Calculated properties

| compound | symmetry | system | method | remark | result | experiment |
|---|---|---|---|---|---|---|
| rhombohedral copper scandium oxide | R-3m | lattice fixed to that of CuGaO2 | PET-OMAD-S (machine-learned potential) | - | elastic constant C11 300.4 GPa; elastic constant C12 157.4 GPa; elastic constant C13 188.8 GPa; elastic constant C33 580.6 GPa; elastic constant C44 -7.60 GPa | - |
| tetragonal GaYN2 | P-4m2 | - | GGA-PBE | - | electron effective mass 0.23 m_e | - |
| monoclinic Hf2ZrTiO8 | Pm | biaxially strained by -2.4% in the (001) plane | r²SCAN0 | - | calculated smallest direct gap 5.692 eV | - |
| monoclinic Zn2GeP2Cl2 | C2 | 2D slab, 2L | PBE+D3(BJ) | - | cleavage energy 0.48 J/m2 | - |
| rhombohedral CoFeSc2O6 | R3 | - | GGA-PBE | - | density 4.73 g/cm³; energy above competing phases 91 meV/atom; cohesive energy 5.95 eV/atom | - |
| B1 lutetium monosulfide | - | - | r²SCAN | - | electron-phonon coupling constant λ 0.894; electrons' mean free path at 300 K 3.539 nm | - |
| trigonal IrRhPt2 | P3m1 | - | PET-OMat-S (machine-learned potential) | - | shear modulus (Hill average) 79.83 GPa; Young's modulus (Hill average) 217.0 GPa; elastic constant C11 410.5 GPa; elastic constant C12 193.3 GPa; elastic constant C13 179.3 GPa; elastic constant C33 386.2 GPa | - |
| CsLaSe2 | R-3m | - | r²SCAN | - | volume 36.5 Å³/atom | - |
| low-temperature phase manganese bismuth | - | transition: Curie | PBE force theorem, mean field | - | mean-field Curie temperature by the force theorem 684 K | - |
| orthorhombic CaLaNi10 | Immm | - | r²SCAN | - | density 7.75 g/cm³; energy above competing phases -1 meV/atom; cohesive energy 4.54 eV/atom; states at Fermi level 0.73 per eV per atom | - |
| TiO(SO4) | Cmcm | element: O | r²SCAN, with a core hole | - | mean O 1s binding energy with a core hole 529.60 eV; range of the O 1s binding energies over the sites 1.94 eV | - |
| rhombohedral Be2UO5 | R-3m | - | r²SCAN+rVV10 | - | bulk modulus 85 GPa | - |
| NaYTe2 | R-3m | - | r²SCAN | - | formation energy -1.59 eV/atom | - |
| trigonal Al2BP3 | P3m1 | biaxially strained by -0.8% in the (0001) plane | GGA-PBEsol | without LO-TO splitting | highest zone-center phonon 705 cm-1 | - |
| hexagonal FeCo4 | P6_3/mmc | - | r²SCAN | - | density 8.77 g/cm³; energy above competing phases 107 meV/atom; cohesive energy 4.70 eV/atom; states at Fermi level 0.61 per eV per atom | - |
| tetragonal ThMnC | P4_2/mmc | - | GGA-PBE | - | density 9.37 g/cm³; energy above competing phases 25 meV/atom; cohesive energy 6.20 eV/atom; states at Fermi level 0.66 per eV per atom | - |
| perovskite MgCNi3 | - | - | GGA-PBE | - | density of states within about 0.2 eV of the Fermi level 0.881 states/eV per atom | - |
| 2H-SiC | P63mc | +3% biaxial strain in the (10-10) plane | r²SCAN | - | calculated band gap 2.44 eV | unstrained SiC (2H, P63mc): band gap 3.2 eV |
| PtO | P42/mmc | - | r²SCAN | - | formation energy -0.40 eV/atom | formation enthalpy -71.6 kJ/mol (298 K) |
| tetragonal GaAl3N4 | P-4m2 | - | PET-OMAD-S (machine-learned potential) | - | shear modulus (Hill average) 110.7 GPa; Young's modulus (Hill average) 278.4 GPa; elastic constant C11 371.4 GPa; elastic constant C12 55.68 GPa; elastic constant C13 148.2 GPa; elastic constant C33 274.7 GPa | - |
| ⅔ F + ⅓ N on Ge(111) at +1% strain | - | - | LDA | - | grafting energy 0.951 eV per site; ionisation potential 6.47 eV; electron affinity 6.47 eV | - |
| monoclinic Sc2Br5Cl | Cm | - | HSE | - | calculated band gap 4.17 eV | - |
| rutile MgF2 | P42/mnm | - | GGA-PBEsol | - | volume 10.9 Å³/atom | volume 10.88 Å³/atom (diffraction) |
| triclinic nickel diphosphide | P-1 | - | r²SCAN | - | magnetic moment 0.00 μB/atom | - |
| NaLiS | P4/nmm | - | the Bethe-Salpeter equation (on r²SCAN's bands) | - | binding energy of the lowest singlet exciton by the Bethe-Salpeter equation 0.369 eV; height of the first bright exciton above the lowest singlet 0.000 meV; separation of the lowest singlet from the first that isn't dark 0.000 meV; total oscillator strength of the first bright exciton 3.89 per nm³; best-polarised oscillator strength of the first bright exciton 5.8 per nm³; height of the lowest singlet exciton above the lowest triplet 59.2 meV | - |
| rhombohedral Y2CF | R-3m | - | r²SCAN | - | formation energy -1.84 eV/atom | - |
| trigonal GaZrSe3 | P3m1 | - | r²SCAN+rVV10 | - | density 5.20 g/cm³; energy above competing phases 3 meV/atom; cohesive energy 4.62 eV/atom | - |
| cubic cesium hexafluorohafnate | Fm-3m | gap: HSE06 | the Bethe-Salpeter equation (on r²SCAN's bands) | - | binding energy of the lowest singlet exciton by the Bethe-Salpeter equation 3.428 eV; height of the first bright exciton above the lowest singlet 91 meV; total oscillator strength of the first bright exciton 0.62 per nm³; best-polarised oscillator strength of the first bright exciton 0.6 per nm³; height of the lowest singlet exciton above the lowest triplet 360.3 meV | - |
| Zr3O4F4 | P-43m | - | r²SCAN | - | electronic permittivity 3.89; lowest optical vibration at Γ 131 cm⁻¹; highest vibration at Γ, with the longitudinal shift 722 cm⁻¹; mean frequency of the polar vibrations 202 cm⁻¹ | - |
| tetragonal LiZr2MoIn2 | P4/mmm | - | GGA-PBEsol | - | logarithmic mean energy of the phonons that couple 12.2 meV; London penetration depth without defects 63 nm; coherence length without defects 55 nm; spread of the superconducting gap over the Fermi surface 80 %; product of λ and the phonons' mean square energy 211 meV²; thermodynamic critical field at 0 K 72 mT | - |
| monoclinic thallium carbonate | C2/m | hydrogen in an interstitial position | r²SCAN+rVV10, against HSE06's band edges | - | defect's deepest level, from the nearer band edge 0.81 eV; interstitial hydrogen's donor level below the conduction-band bottom 0.81 eV; defect's acceptor level, above the valence-band top 2.78 eV | - |
| cubic BaIn2O4 | Fd-3m | - | r²SCAN+rVV10 | - | calculated least direct gap 2.35 eV | BaIn2O4 (monoclinic, P21/c): band gap 2.8 eV (powder, diffuse reflectance) |